First-principles data

Experimentally, BiCdS2Br (C2/m) has a volume of 24.94 Å³/atom (293 K, diffraction). According to PET-OMat-S+D3(BJ) (machine-learned potential), BiCdS₂Br (C2/m) has a volume per atom of 25 A^3/atom.

According to DFT-HSE06, ordered Sr₀.₂₅Ca₀.₇₅S (P4/mmm) (remark: doubtful) has an electron band mass of 0.41 m_e.

At the r2SCAN+U level, InFeBi₂O₆ (R3) shows a minimum iron–oxygen bond distance d_min of 1.98 Å, a minimum indium–oxygen bond distance d_min of 2.11 Å and a minimum bismuth–oxygen bond distance d_min of 2.25 Å.

According to r2SCAN+rVV10, Cr₃Sc₂O₁₂ (P-1) has a net magnetic moment μ of 0.0 μB/atom.

According to DFT-HSE06, Mg₂SiS₄ (P-3m1) (+2% axial strain along [11-20] at fixed cross-section) has a calculated smallest valence-to-conduction band gap at the same k-point of 3.283 eV, a strain energy per atom of 1.550 meV atom⁻¹ and a longitudinal stress in uniaxial tension (+) or compression (−) of 1.482 GPa.

According to DFT-r2SCAN, Sr₃Ba₂Ge₃Si₄ (P-62m) has a principal EFG component Vzz at the Ba site of -4.52 ×10²¹ V/m², an electric field gradient asymmetry η at the barium nucleus of 0.00, a magnitude of the Ba quadrupole coupling constant of 25.8 MHz, a frequency of the uppermost Ba NQR line of 12.9 MHz, a principal EFG component Vzz at the Sr site of -0.94 ×10²¹ V/m² and an electric field gradient asymmetry η at the strontium nucleus of 0.14.

At the DFT-HSE06 level, C₁₄H₁₁NO₄S (P-1) shows a calculated direct band gap of 3.32 eV and a calculated band gap including spin-orbit coupling of 3.32 eV.

According to DFT-r2SCAN, a (110) slab of Heusler GaTiCo₂ (outermost layer GaTiCo2, subsurface GaTiCo2) has an atom-projected moment m of the Co atoms closest to the surface of 1.38 μ_B.

According to r2SCAN+U+rVV10, Li2MnSnBr6 (R3) has a 3d orbital population per Mn atom (occupied states) of 5.2, an occupied Mn 3d band centre relative to the VBM of -3.78 eV, a 5s orbital population per Sn atom (occupied states) of 2.0, an occupied Sn 5s band centre relative to the VBM of -4.96 eV, a 5p orbital population per Sn atom (occupied states) of 1.4 and a 4p orbital population per Br atom (occupied states) of 5.6.

According to r2SCAN+rVV10, Bi₄Pd₃Sr₂ (Fmmm) has a N(EF) with SOC of 0.54 per eV per atom.

At the r2SCAN+U and HSE06 level, MnH₂CPO₆ (C2/m) shows an electronic contribution to the dielectric constant of 2.57, an ionic dielectric constant of 3.52, an index of refraction of 1.60, a birefringence of 0.099, a reflectance R (hν < Eg) of 0.054 and an electronic polarizability volume of 9.50 Å³ per formula unit.

At the DFT-r2SCAN level, WVHf (Imma) shows a ρλ along the worst axis of 11.5 ×10⁻¹⁶ Ω m².

Experimentally, BiCu3S3 (P212121) has a formation enthalpy of -209.9 kJ/mol (powder, 298 K, EMF with solid electrolyte). At the HSE06+D3 level, BiCu3S3 (P212121) shows a formation enthalpy of -0.3 eV/atom.

According to DFT-r2SCAN, NbRuBa₂O₆ (P4/mmm) (P4/mmm configuration, 33% heteroatomic pairs) has a volume per atom of 13 A^3/atom.

According to DFT-HSE06, Sc4Ga3N7 (R3m) has a calculated bandgap of 1.7 eV.

At the HSE06 + SOC level, electrons in ZnCdSeS (R3m) shows a (S²σ/τ)_max at T = 300 K of 1.6 ×10¹⁰ W/(m K² s), a (S²σ/τ)_max at T = 600 K of 4.3 ×10¹⁰ W/(m K² s) and a (S²σ/τ)_max at T = 900 K of 7.7 ×10¹⁰ W/(m K² s).